r²SCAN+DMFT at 600 K with no U on the anions run on β-manganese pyrovanadate finished: photon energy at α = 5 × 10⁴ cm⁻¹ for an insulator in DMFT = 1.6 eV, DMFT solar absorptance of a 200 nm film = 52.2 %, DMFT absorption coefficient at 633 nm = 18.2 per μm, R(633 nm) from DMFT = 25 %, paramagnetic band gap in the DMFT optical calculation = 1.6 eV [observed: band gap = 1.75 eV (beta, monoclinic thortveitite-like, powder, UV-vis diffuse reflectance)]
r²SCAN with HSE06 band edges run on magnesium orthosilicate [Cmc21], nitrogen dopant on an oxygen site, on the 4a site, fractional coordinates 0, 0.01, 0.25 (remark: further charges may be stable) finished: (0/-) CTL above the VBM = 2.54 eV, (0/-) CTL below the CBM = 4.21 eV
r²SCAN+rVV10 run on Bi2Ca4S [I41/acd] finished: principal EFG component Vzz at the Bi site = -25.7 ×10²¹ V/m², EFG asymmetry parameter η at the Bi site = 0.67, Bi quadrupolar coupling magnitude = 262 MHz, highest nuclear quadrupole resonance frequency of bismuth = 42.0 MHz, principal EFG component Vzz at the S site = 4.11 ×10²¹ V/m², EFG asymmetry parameter η at the S site = 0.00
r2SCAN run on FeSi2Y [P21/m] finished: enthalpy of formation = -0.6 eV/atom
r²SCAN + SOC run on MoO6Sr3 [P21/c], conduction-band electrons finished: Seebeck coefficient α for a doping density of 1e+18/cm³ at 300 K = -561 μV K⁻¹, Seebeck coefficient α for a doping density of 1e+19/cm³ at 300 K = -366 μV K⁻¹, Seebeck coefficient α for a doping density of 1e+20/cm³ at 300 K = -197 μV K⁻¹, Seebeck coefficient α for a doping density of 1e+21/cm³ at 300 K = -82 μV K⁻¹
r2SCAN run on FeMoRh2 [I4/mmm] finished: principal EFG component Vzz at the Mo site = 1.29 ×10²¹ V/m², EFG asymmetry parameter η at the Mo site = 0.00, Mo quadrupolar coupling magnitude = 0.687 MHz, highest nuclear quadrupole resonance frequency of molybdenum = 0.206 MHz, principal EFG component Vzz at the Fe site = 1.73 ×10²¹ V/m², EFG asymmetry parameter η at the Fe site = 0.00
r²SCAN+rVV10 run on KSe4SrV [P21/m] finished: electron DOS mass mde = 1.9 mₑ, 300 K effective density of conduction-band states NC = 6.4e+19 per cm³, ΔE to next CB = 0.17 eV, effective mass of holes = 0.95 mₑ, hole density-of-states effective mass = 2.8 mₑ, 300 K effective density of valence-band states NV = 1.2e+20 per cm³
r²SCAN+rVV10 run on InPd3Sb8 [R-3] finished: shortest Pd–Sb distance = 2.67 angstrom, shortest In–Sb distance = 2.94 angstrom
r2SCAN run on Ag4Al2Zn5 [P2/m] finished: real part of the dielectric constant at a wavelength of 633 nm = -21, dielectric loss factor ε″ at 633 nm wavelength = 27
r2SCAN run on Ca4O20Si4Ti3Zr [P-1] finished: shortest Si–O distance = 1.63 angstrom, shortest Ti–O distance = 1.84 angstrom, shortest Zr–O distance = 2.03 angstrom, shortest Ca–O distance = 2.25 angstrom
PBEsol run on PbY2Zn2 [P4/mbm] finished: enthalpy of formation = -0.5 eV/atom
r2SCAN run on AgAu3Ba2Ge4 [P-4m2] finished: elastic stiffness C11 = 114 GPa, elastic stiffness C12 = 42.2 GPa, elastic stiffness C13 = 58.5 GPa, elastic stiffness C33 = 107 GPa, elastic stiffness C44 = 39.5 GPa, elastic stiffness C66 = 26.6 GPa
r²SCAN+rVV10 and r²SCAN run on Ag2Ga2SeTe3 [C2] finished: electron Fröhlich coupling constant = 0.150, electron polaron binding energy Ep = 3.5 meV, polaron mass for electrons = 0.087 mₑ, Fröhlich α (holes) = 0.275, h⁺ polaron binding energy = 6.5 meV, mean longitudinal optical phonon energy = 24 meV
r²SCAN + SOC run on CaLa2Te4 [I-42d] finished: σa/τ (undoped, 600 K) = 1.5e-05 ×10¹⁸ per Ω m s, σa/τ (undoped, 900 K) = 0.0022 ×10¹⁸ per Ω m s, undoped electrical conductivity over relaxation time along the c axis at 600 K = 1e-05 ×10¹⁸ per Ω m s, undoped electrical conductivity over relaxation time along the c axis at 900 K = 0.0016 ×10¹⁸ per Ω m s
LDA+U run on FLi3O4S [P-43m] finished: computed minimum direct band gap = 6.983 eV
HSE06 run on La4O22Si4V5 [P-1] finished: largest magnitude of the magnetisation integrated over one V-centred atomic sphere = 1.54 μ_B
r²SCAN+rVV10 run on orthorhombic Pd3B (001)/cubic HfRu (110) interface finished: W_sep = 4.24 J m-2, minimum atom–atom distance between film and substrate = 2.05 angstrom, contact potential difference Φ(Pd3B) − Φ(HfRu) = 0.482 eV
r2SCAN run on AsBi2SbSc4 [P2/m] finished: enthalpy of formation = -1.1 eV/atom
r2SCAN run on GeMgNi [Pnma] finished: lightness (L*) = 77, redness (a*) = 3, yellowness (b*) = 10, C* = 11
r2SCAN run on AlB2InO6 [R-3], 600 K finished: 3rd-order/2nd-order force ratio in percent for thermal displacements with classical statistics = 17, percentage share of four-phonon interactions in the scattering of heat-conducting phonons = 6, percent of lattice heat conduction due to interband phonon tunneling = 6
r²SCAN shifted to the HSE06 gap run on CdO6PuSc [P-31c] finished: refractive index perpendicular to the c axis at 589 nm = 2.48, refractive index along the c axis at 589 nm = 2.24
PBEsol run on BiO3Ti [Pm-3m] finished: lowest optical-branch frequency at the BZ center (negative for an imaginary mode) = -78.98 1/cm
r²SCAN + SOC run on AsPd2 [Cmc21] (remark: The undoped crystal's own electrons and holes change the coefficient by 10 μV/K or more up to 10²¹ per cm³ at 300 K, up to 10²¹ at 600 K and up to 10²¹ at 900 K, and the second set's often at heavier doping and lower temperature too. Those values, of which some even have their sign reversed, hang on the overlap, and on giving electrons and holes the same relaxation time. r2SCAN can close a real gap. HSE06 gives these bands no gap) finished: σ/τ at zero doping and T = 300 K = 160 ×10¹⁸ per Ω m s, σ/τ at zero doping and T = 600 K = 170 ×10¹⁸ per Ω m s, σ/τ at zero doping and T = 900 K = 170 ×10¹⁸ per Ω m s
r2SCAN run on Ca5P6Sn2 [Pbam], 300 K finished: κL ∥ a (within one 100 nm grain) = 1.4 W/mK, phonon thermal conductivity in the b direction inside one 100 nm grain = 1.1 W/mK, κL along c in a single 100 nm grain = 2.6 W/mK